Computed values

Experimentally, Cu2HgSnS4 (I-42m) at ambient pressure has a band gap of 0.83 eV (powder, UV/Vis/NIR diffuse reflectance). Calculations on stannite Cu2HgSnS4 (at a pressure of 6 GPa) with DFT (LDA) yield a calculated band gap of 0.00 eV.
Calculations on AuInTe2 [P1, #1] with DFT (LDA) yield a calculated band gap of 0.43 eV.
Calculations on Li4VN3 [Ibca, #73] with DFT-HSE06 yield a calculated band gap of 3.06 eV.
With DFT-HSE06, we obtain for Pb2TiO(AsO4)2 [P21/c] a calculated band gap of 3.91 eV.
Calculations on TiPt2S3Se3 [R3, #146] with rev-vdW-DF2 yield a calculated band gap of 0.59 eV.
With DFT-HSE06, we obtain for InNbO4 [Cmcm, #63] a calculated band gap of 4.91 eV.
Experiment gives CoPt (P4/mmm) a band gap of 0 eV (metallic, no gap). Calculations on CoPt [P4/nmm] with HISS yield a calculated band gap of 0.00 eV.
Calculations on CaLa6Te8 [Fm-3m] with DFT-HSE06 yield a calculated band gap of 0.00 eV.
Calculations on Pd3AgGe [P-1, #2] with DFT-r2SCAN yield a calculated band gap of 0.00 eV.
Calculations on La2RuIr3Ge4 [P-4m2, #115] with DFT-r2SCAN yield a calculated band gap of 0.00 eV.
With HISS, we obtain for Na2InGaTe4 [I-4, #82] a calculated band gap of 2.51 eV.
With DFT-PBEsol, we obtain for Hf2Ag5 [I4/mmm, #139] a calculated band gap of 0.00 eV.
With DFT-HSE06, we obtain for NaPuMoO4(SeO4) [I-4, #82] a calculated band gap of 2.67 eV.
Calculations on Ca5N2SeS [Cm, #8] with GLLB-SC yield a calculated band gap of 3.27 eV.
Calculations on the (11-20) surface of BaCu2Al [R-3m] (12.8 Å film) with BEEF-vdW yield a calculated band gap of 0.00 eV.
With DFT-HSE06, we obtain for CsCrP2Se6S [C2, #5] a calculated band gap of 2.47 eV.
Calculations on Li8TaO6 [P-1, #2] with DFT-HSE06 yield a calculated band gap of 1.72 eV.
With B3PW91, we obtain for CaMg2P2 [P-3m1] a calculated band gap of 2.55 eV.
Calculations on Tl2Al2P2SbAs [Pmm2, #25] (superlattice with 1/1 periodicity) with HSEsol yield a calculated band gap of 0.58 eV.
Calculations on NaLiCl2 [P4/mmm, #123] with DFT-HSE06 yield a calculated band gap of 6.95 eV.
Calculations on Zr3RuFe2 [P4/mmm, #123] with HISS yield a calculated band gap of 0.00 eV.
Calculations on Li4PmDy3Se8 [R-3m, #166] with DFT-HSE06 (remark: 4f levels left out) yield a calculated band gap of 2.28 eV.
Calculations on Ca2ReRh3 [R-3m, #166] with N12 yield a calculated band gap of 0.00 eV.
Calculations on the (110) surface of HfZr3CN3 [P4mm] (6.9 Å film) with DFT-HSE06 yield a calculated band gap of 0.00 eV.
With vdW-DF-C09, we obtain for Pb3SnTe4 [C2/m, #12] (+1% isotropic strain within the (001) plane) a calculated band gap of 0.52 eV.
As measured, CdSnO3 (R-3) has a band gap of 3.07 eV (ilmenite). Calculations on ilmenite CdSnO3 [R-3, #148] with evGW0@r2SCAN yield a calculated band gap of 2.69 eV.
With DFT-HSE06, we obtain for Ba2IrNbO6 [Fm-3m] a calculated band gap of 2.96 eV.
With HSE06+D3(BJ), we obtain for Mo2VSe5Te [Cm, #8] (remark: doubtful) a calculated band gap of 0.50 eV.
With DFT-HSE06, we obtain for CsSbO3 [R-3, #148] a calculated band gap of 4.39 eV.
With DFT-HSE06, we obtain for C7H13NO2 [P-1, #2] a calculated band gap of 6.66 eV.
Experiment gives Zn3P2S8 (P-4n2) a band gap of 3.12 eV (optical). Calculations on Zn3P2S8 [P-4n2] (on the r2SCAN structure) with G₀W₀@PBE yield a calculated band gap of 3.90 eV.
With DFT-HSE06, we obtain for Cs2KPtO2 [Pnnm, #58] a calculated band gap of 1.41 eV.